delafossite CuScO₂ (space group R3̄m, rhombohedral) was studied in PBEsol, where its electron band mass equals 0.64 m₀.

Ga1 P1 (-0.8% biaxial strain in the (001) plane) was studied in PBEsol, where its direction-averaged hole mass m_h (harmonic mean) equals 0.209 m₀, its G_VRH equals 53.37 GPa, its polycrystalline Young's modulus (Hill) equals 133.4 GPa, its elastic strain energy equals 1.288 meV atom⁻¹ and its half-trace of the in-plane stress tensor (compression negative) equals -1.205 GPa. Measurements on unstrained Ga1 P1 (F-43m) find a hole mass of 0.5 m_e (298 K), a shear modulus of 56.5 GPa and a Young's modulus of 140 GPa.

Within PBE, Ba1 La1 Si1 (space group P4/nmm, tetragonal) is found to have a theoretical bandgap energy of 0.00 eV.

H4 Mg2 Ni1 (space group I4̄2m, tetragonal) was studied in HSE06, where its theoretical bandgap energy equals 0.62 eV. In the lab, H4 Mg2 Ni1 (low-temperature monoclinic, C2/c) shows a band gap of 1.68 eV (powder, resistivity and reflection).

Within r2SCAN+rVV10, LiGaGeS4 (space group I-4) is found to have a total magnetic moment per atom of 0.00 μB/atom.

Pd1 Pt1 Y2 (space group Fm3̄m, cubic) (wavelength: 633, thickness: 10) was studied in PBEsol, where its minimum plasma energy over polarizations equals 5.98 eV, its ratio of the two largest principal plasma energies (smaller/larger) equals 1, its power reflection coefficient at 633 nm equals 47 %, its LSPR quality factor −ε′/ε″ (λ = 633 nm) equals 0.21, its lightness L* equals 73 and its redness (a*) equals -5.

Within PBE, Ag1 W3 (space group Pm3̄m, cubic) is found to have an E_form of 0.54 eV/atom.

As1 Mo2 P1 (space group P6̄m2, hexagonal) (on the lattice of Ta2AsP) was studied in PBE, where its electronic density of states near the Fermi level (within about 0.2 eV) equals 0.524 states/eV per atom and its average electron speed at the Fermi level equals 4.915 10⁵ m/s.

Within LDA, Ba3 Ca1 (space group Pm3̄m, cubic) (remark: doubtful) is found to have an average electron speed at the Fermi level of 2.428 10⁵ m/s.

Within r²SCAN, hexagonal K₂MnF₆ is found to have a crystal density of 3.19 g/cm^3, an energy above the lowest-energy combination of other phases of -61 meV atom⁻¹ and a cohesive energy (E_coh) of 4.14 eV/atom. Experiment gives K2MnF6 (P63mc) a density of 2.93 g/cm³ (hexagonal, pycnometry).

Within r²SCAN, LiPdGe2 (space group Pbam) is found to have a crystal density of 6.72 g/cm^3, an energy above the lowest-energy combination of other phases of 68 meV atom⁻¹, a cohesive energy (E_coh) of 3.69 eV/atom and a density of states at the Fermi level of 0.25 per eV per atom.

A 2D slab of Nb1 S4 W1 (space group Pm, monoclinic) (4 layers) was studied in PBE+D3(BJ) (remark: doubtful), where its cleavage energy equals 0.67 J/m2.

Within effective-mass theory with HSE06 parameters and dopant level, GaAs (dopant: Ge, doping level: 1×10¹³/cm³, strain: +0.3%) (remark: the next with an even envelope) is found to have a ΔE to the next level of 13.0 meV.

Ag (+3% shear strain between [110] and [001]) was studied in AM05, where its electronic density of states near the Fermi level (within about 0.2 eV) equals 0.257 states/eV per atom, its average electron speed at the Fermi level equals 14.45 10⁵ m/s, its intraband plasma frequency ω_p (isotropic average) equals 9.292 eV, its direction-averaged ρλ equals 8.416 10⁻¹⁶ Ω m² and its tangential stress equals 1.366 GPa. When unstrained Ag (Fm-3m) is measured, the plasma energy is 9.2 eV (Drude plasma energy).

Within r2SCAN+rVV10, Na2W4O13 (space group Cm) is found to have a crystal density of 6.34 g/cm^3, an energy above the lowest-energy combination of other phases of 31 meV atom⁻¹ and a cohesive energy (E_coh) of 6.15 eV/atom.

Within DD-r2SCANH with spin-orbit coupling, Br6 Rb2 Zr1 (space group Fm3̄m, cubic) is found to have a smallest vertical gap relative to the band gap E_g, both from DD-r2SCANH of 0.00 eV.

As6 Rh7 Yb4 (space group Im3̄m, cubic) was studied in r²SCAN (remark: the magnetic order is undecided), where its largest site-resolved magnetic moment equals 0.35 μB, its magnetic polarization J equals 0.06 T, its magnitude of the spin polarisation P at the Fermi energy equals 68 % and its energy by which FM order is favored over the best competing order equals 1 meV per magnetic atom.

Within PBE0@PBE, Li2 O6 Te1 Zr1 (space group R3, rhombohedral) is found to have a theoretical largest E_g near the Fermi energy of 5.335 eV and a theoretical highest occupied to lowest unoccupied eigenvalue gap of 5.335 eV. In the lab, Li2 O6 Te1 Zr1 (R3) shows a band gap of 4.08 eV.

NaCaVF5 (space group C2/m) was studied in r2SCAN+U, where its largest site-resolved magnetic moment equals 2.23 μB, its magnetic polarization J equals 0.00 T and its energy by which FM order is favored over the best competing order equals -50.9 meV per magnetic atom.

LiYbSb (space group Pnma) was studied in r2SCAN, harmonic, where its high-to-low edge ratio of the lowest-lying vibrational band gap at the r2SCAN level (1 if no gap opens) equals 1.99, its highest frequency in the r²SCAN phonon dispersion equals 375 cm-1, its r2SCAN frequency of the lowest optical mode at Γ (negative values denote imaginary frequencies) equals 50 cm-1, its r2SCAN Sb-projected mean phonon frequency ⟨ω⟩ equals 104 cm-1, its RMS displacement of Sb along one axis at 298 K (r2SCAN) equals 0.093 Å and its RMS displacement of Sb along one axis at 0 K (r2SCAN) equals 0.0387 Å.

Hf2ZrB6 (space group R-3m) was studied in r²SCAN (remark: doubtful: it includes the strain energy of another functional's geometry), where its excess enthalpy over a mechanical mixture of P6/mmm HfB₂ and P6/mmm ZrB₂ equals 0.198 meV atom⁻¹.

Within PBEsol, Al1 Cu1 Ti1 (space group I4mm, tetragonal) is found to have a lowest ω_opt(Γ) (< 0 if imaginary) of 187.5 cm-1, a ρ_ph(300 K) in the ab plane of 24.76 uOhm cm, a ρ_c (phonon-limited, 300 K) of 20.16 uOhm cm, an EPC constant λ of 0.261 and an electron MFP at 300 K of 6.270 nm.

Within PBE+D3(BJ), a 2D slab of Nb1 S4 Ta1 (space group Cm, monoclinic) (1 layer) is found to have a cleavage energy of 0.55 J/m2.

SbSI (space group Pnma) was studied in r²SCAN, where its electron band mass equals 0.38 m₀.

F1 I2 Sr1 (space group P4/nmm, tetragonal) was studied in rev-vdW-DF2, where its total magnetic moment per atom equals 0.00 μB/atom.

Within r²SCAN, Ca1 H1 I1 (space group P4/nmm, tetragonal) is found to have an electron band mass of 0.50 m₀.

Within r2SCAN0, SrMg2Sb2 (space group P-3m1) is found to have a theoretical bandgap energy of 2.44 eV.

Within r²SCAN, B2 Ir2 Rh1 Y1 (space group Cmmm, orthorhombic) is found to have a crystal density of 12.47 g/cm^3, a cohesive energy (E_coh) of 6.80 eV/atom and a density of states at the Fermi level of 0.32 per eV per atom.

Ac1 F7 Pb2 (space group R3m, rhombohedral) was studied in r2SCAN+rVV10, where its crystal density equals 8.08 g/cm^3, its energy above the lowest-energy combination of other phases equals 34 meV atom⁻¹ and its cohesive energy (E_coh) equals 5.00 eV/atom.

Within r2SCAN+U, F7 Fe1 Ti1 (space group Imma, orthorhombic) is found to have a crystal density of 3.01 g/cm^3 and an energy above the lowest-energy combination of other phases of 40 meV atom⁻¹.

Within r²SCAN, Mg1 O9 V8 (space group Pmmn, orthorhombic) is found to have a largest site-resolved magnetic moment of 2.08 μB.

C2 Na2 Ni1 (space group P3̄m1, trigonal) was studied in HSE06, where its theoretical bandgap energy equals 0.45 eV.